Simulation summary

Task: estimate the r²SCAN result for monoclinic In2Mg in C2/m.
Answer: density of states at the Fermi energy 0.42 per eV per atom

Task: estimate the HSE03+SOC result for YNiAl in P-62m.
Answer: computed E_gap 0.00 eV

Q: What does MS2 give for Mg12Zn2In3Ga in P-6?
A: The computed E_gap is 0.00 eV.

Task: estimate the r2SCAN+rVV10 result for rhombohedral TlCsB2I8 in R-3.
Answer: convex hull distance ΔE_hull 40 meV atom⁻¹, cohesion energy 2.76 eV atom⁻¹, calculated density 4.86 g/cm3 and ΔEf with SOC -0.452 eV atom⁻¹

Task: estimate the r²SCAN result for hexagonal Ni6MgAs3P in P-6m2.
Answer: partial DOS of Ni 3d states at EF per eV and Ni atom 0.61, partial DOS of As 4s states at EF per eV and As atom 0.067, partial DOS of As 4p states at EF per eV and As atom 0.35 and partial DOS of P 3p states at EF per eV and P atom 0.43

Task: estimate the r²SCAN result for ZnCo2O4 in Fd-3m.
Answer: formation energy -1.50 eV atom⁻¹

Task: estimate the r²SCAN result for tetragonal Al4CoEu2Ge2 in I4/mmm.
Answer: plasma energy 2.24 eV, root-mean-square Fermi velocity 2.63 ×10⁵ m/s, figure of merit ρ0λ 28.6 ×10⁻¹⁶ Ω m², ωp,min 0.79 eV, maximum Drude plasma frequency 2.69 eV and ρ0λ along the best axis 20.0 ×10⁻¹⁶ Ω m²

Q: What does HSE06+BSE give for trigonal Li2TeF6 in P-31m?
A: The Eb (lowest direct exciton) is 1.593 eV, the energy of the first bright exciton is 3.997 eV and the refractive index n at 589 nm with electron-hole interaction is 1.770.

Q: What does MACE-MPA-0 (machine-learned potential) give for orthorhombic IrZrSi in Pnma?
A: The Voigt–Reuss–Hill shear modulus is 99.39 GPa, the E_Hill is 254.2 GPa, the Hill-averaged Poisson ratio is 0.279, the isotropic aggregate VP is 5.544 km/s, the transverse acoustic velocity vT in polycrystalline form is 3.070 km/s and the θD from elastic constants is 401.2 K.

Task: estimate the HSE06 + SOC result for electrons in orthorhombic AuLaSrO3 in Cmcm.
Answer: maximum PF/τ at 300 K 12 ×10¹⁰ W/(m K² s), maximum PF/τ at 600 K 23 ×10¹⁰ W/(m K² s) and maximum PF/τ at 900 K 33 ×10¹⁰ W/(m K² s)

Task: estimate the r²SCAN result for monoclinic GaPdNi in Cm.
Answer: imaginary dielectric function ε2 (interband only) at 0.5 eV 42, imaginary dielectric function ε2 (interband only) at 0.75 eV 35, imaginary dielectric function ε2 (interband only) at 1 eV 34, imaginary dielectric function ε2 (interband only) at 1.25 eV 34, imaginary dielectric function ε2 (interband only) at 1.5 eV 30 and imaginary dielectric function ε2 (interband only) at 2 eV 20

Task: estimate the HSE06 result for rhombohedral Al2In5As4P3 in R3m.
Answer: computed E_gap 1.05 eV

Q: What does r²SCAN give for hexagonal AlPt2Ca in P6_3/mmc?
A: The absorption cross section per unit volume of a small sphere in water from 400 to 700 nm is 23 μm²/μm³ and the absorption cross section per unit volume of a small sphere in water from 700 to 1350 nm is 7.9 μm²/μm³.

Q: What does r2SCAN+rVV10 give for a film of F-43m GaSb(110) on R-3m KNdTe2(10-11)?
A: The interfacial work of separation is 0.199 J/m², the shortest nearest-neighbour distance across the interface is 2.80 Å and the dipole-induced potential shift at the interface is 1.37 eV.

Q: What does AM05 give for a neutral Hf-site vacancy in orthorhombic IrWHf2O8 in Cmmm (24-atom supercell)?
A: The total magnetic moment per cell is 1.954 μ_B and the maximum local spin moment is 0.922 μ_B.

Q: What does r2SCAN+DMFT at 600 K with a fixed double counting give for tetragonal Co3Ti in I4/mmm (double counting: fixed, bands: r2scan, kelvin: 600)?
A: The magnetic-ion share of the DMFT DOS at the gap edge where that share is smaller (0 if gapless or if a wide band sets the gap) is 0.00 %.

Task: estimate the r²SCAN result for tetragonal GaCuNb2 in P4/mmm.
Answer: density of states at the Fermi energy 0.46 per eV per atom

Task: estimate the rev-vdW-DF2 result for orthorhombic NiInLi2F8 in Cmmm.
Answer: formation energy -2.45 eV atom⁻¹

Q: What does r²SCAN give for orthorhombic FeSb2 in Pnnm (remark: without LO-TO splitting)?
A: The highest Γ-point phonon frequency is 268 cm⁻¹.
In experiments on FeSb2 (Pnnm), the highest zone-centre phonon is 276.9 cm⁻¹ (orthorhombic Pnnm, single crystal, 5 K, infrared reflectance).

Q: What does LDA give for tetragonal InZrSc2 in P4/mmm?
A: The formation energy is -0.30 eV atom⁻¹.

Q: What does SOGGA give for Ti2Mo in Fmmm?
A: The density of states N(E) averaged over approximately EF ± 0.2 eV is 1.392 states/eV per atom and the mean magnitude of the group velocity on the Fermi surface is 2.768 10⁵ m/s.

Q: What does r2SCAN+U give for monoclinic Cr3Mn3O8 in C2/m?
A: The convex hull distance ΔE_hull is 10 meV atom⁻¹ and the calculated density is 4.90 g/cm3.

Q: What does rVV10 give for a sheet of Zr2S3Se in C2/m (2 layers)?
A: The energy of cleavage is 0.36 J/m².

Q: What does r2SCAN+rVV10 give for BiAlSe2F4 in P21?
A: The computed E_gap is 0.29 eV.